Calculated properties

r2SCAN+rVV10 predicts that C4H14F6N8S2Si [P-1] has an effective mass of electrons at an angle of 6° to the crystallographic c axis of 1.2 m0, an effective electron mass at 8° to the [1−10] direction of 3.5 m0 and an effective electron mass at 8° to the [110] direction of 49 m0.
r2SCAN+rVV10 gives strontium silver palladium chloride (SrAg2PdCl6) [#1] an effective electron mass at 11° to the [1−10] direction of 1.8 m0, an effective mass of electrons at an angle of 9° to the crystallographic c axis of 3.7 m0 and an effective electron mass at 32° to the [11−1] direction of 13 m0.
r²SCAN gives Cu2Na2O6Te [#12] an electron effective mass along [010] of 12 m0 and an effective electron mass at 2° to the a direction of 27 m0.
r²SCAN predicts that cesium rubidium zinc oxide (Cs3Rb3Zn2O5) [#8] has an effective electron mass at 6° to the [101] direction of 0.38 m0, an electron effective mass along [010] of 0.41 m0 and an effective electron mass at 5° to the [10−1] direction of 0.48 m0.
r²SCAN gives niobium rhodium indium antimonide (Nb2Rh2InSb) [#122] an in-plane (ab) electron effective mass of 0.27 m0 and an electron effective mass me* along the c direction of 0.55 m0.
r²SCAN predicts that Rb3BaBi(P2O7)2 [P21] has an effective mass of electrons at an angle of 7° to the crystallographic c axis of 6.0 m0, an electron effective mass along [010] of 6.2 m0 and an electron mass in a direction 7° away from the perpendicular to the b–c plane of 18 m0.
r2SCAN+rVV10 predicts that Tl2CeBiSe4 [P2/m] has an electron effective mass along [010] of 0.15 m0, an electron effective mass along [101] of 0.19 m0 and an effective electron mass at 5° to the [10−1] direction of 1.1 m0.
r2SCAN+U predicts that Ba2MnO8P2 [#14] has an effective electron mass at 18° to the [10−1] direction of 0.49 m0, an electron effective mass along [010] of 0.50 m0 and an electron mass in a direction 33° away from the perpendicular to the b–c plane of 0.55 m0.
r²SCAN predicts that lithium niobium oxide (Li8Nb2O9) [#2] has an electron mass parallel to the a-axis of 0.68 m0, an electron effective mass at 13° from the normal to the ab plane of 3.9 m0 and an electron effective mass at 13° from the normal to the ac plane of 35 m0.
r²SCAN gives lanthanum magnesium gold phosphide (LaMgAuP2) [#156] an in-plane (ab) electron effective mass of 0.59 m0 and an electron effective mass me* along the c direction of 0.38 m0.
r²SCAN predicts that titanium pyrophosphate [#4] has an effective electron mass at 3° to the [10−1] direction of 3.9 m0, an electron effective mass along [010] of 4.3 m0 and an effective electron mass at 24° to the [101] direction of 13 m0.
r²SCAN gives B3Ca4O10Yb [#8] an electron effective mass me* along the c direction of 18 m0.
r2SCAN+rVV10 predicts that C14H15ClO2S [#2] has an effective electron mass at 2° to the a direction of 2.1 m0, a me* at 6° from b of 6.6 m0 and an electron effective mass at 6° from the normal to the ab plane of 25 m0.
r2SCAN+U+rVV10 gives InTiSnCl6 [C2] an effective electron mass at 11° to the a direction of 4.0 m0, an electron effective mass at 11° from the normal to the ab plane of 15 m0 and an electron effective mass along [010] of 31 m0.
r²SCAN predicts that Zn2InGaO5 [Cm] has an electron effective mass along [010] of 0.23 m0, an electron mass parallel to the a-axis of 0.24 m0 and an out-of-plane (⊥ ab) electron effective mass m* of 0.26 m0. As measured, Zn2InGaO5 (P63/mmc) has an electron mass of 0.2 m_e (Seebeck coefficient against carrier density).
r2SCAN+rVV10 predicts that KGdSeS [R3m] has an in-plane (ab) electron effective mass of 0.67 m0 and an electron effective mass me* along the c direction of 0.79 m0.
r2SCAN+U gives cesium hexabromouranate(V) [#166] an in-plane (ab) electron effective mass of 3.5 m0 and an electron effective mass me* along the c direction of 39 m0.
r2SCAN+rVV10 predicts that K2SrSnTe4 [I-42m] has an in-plane (ab) electron effective mass of 0.43 m0 and an electron effective mass me* along the c direction of 0.38 m0.
r2SCAN+rVV10 predicts that Rb3Ho2BiS6 [C2/m] has an electron effective mass at 14° from the normal to the ab plane of 0.59 m0, an electron effective mass along [010] of 0.67 m0 and an effective electron mass at 14° to the a direction of 0.77 m0.
r²SCAN predicts that barium chromium neptunium sulfide (Ba2CrNpS6) [#12] has an electron effective mass perpendicular to the bc plane of 0.60 m0, an electron effective mass me* along the c direction of 2.8 m0 and an electron effective mass along [010] of 2.9 m0.
r2SCAN+rVV10 predicts that rubidium silver gold arsenide (Rb4AgAuAs2) [#12] has an electron effective mass at 4° from the normal to the ab plane of 0.21 m0, an electron effective mass along [010] of 0.59 m0 and an effective electron mass at 4° to the a direction of 0.88 m0.
r²SCAN predicts that sodium lanthanum titanium oxide (NaLaTiO4) [#129] has an in-plane (ab) electron effective mass of 0.62 m0.
r2SCAN+rVV10 predicts that BiK3P2S8 [#19] has an electron mass parallel to the a-axis of 0.94 m0, an electron effective mass me* along the c direction of 2.0 m0 and an electron effective mass along [010] of 3.2 m0.
r2SCAN+rVV10 predicts that SrMg2I6 [C2/m] has an electron effective mass along [010] of 0.37 m0, an electron effective mass at 4° from the normal to the ab plane of 0.62 m0 and an effective electron mass at 4° to the a direction of 2.1 m0.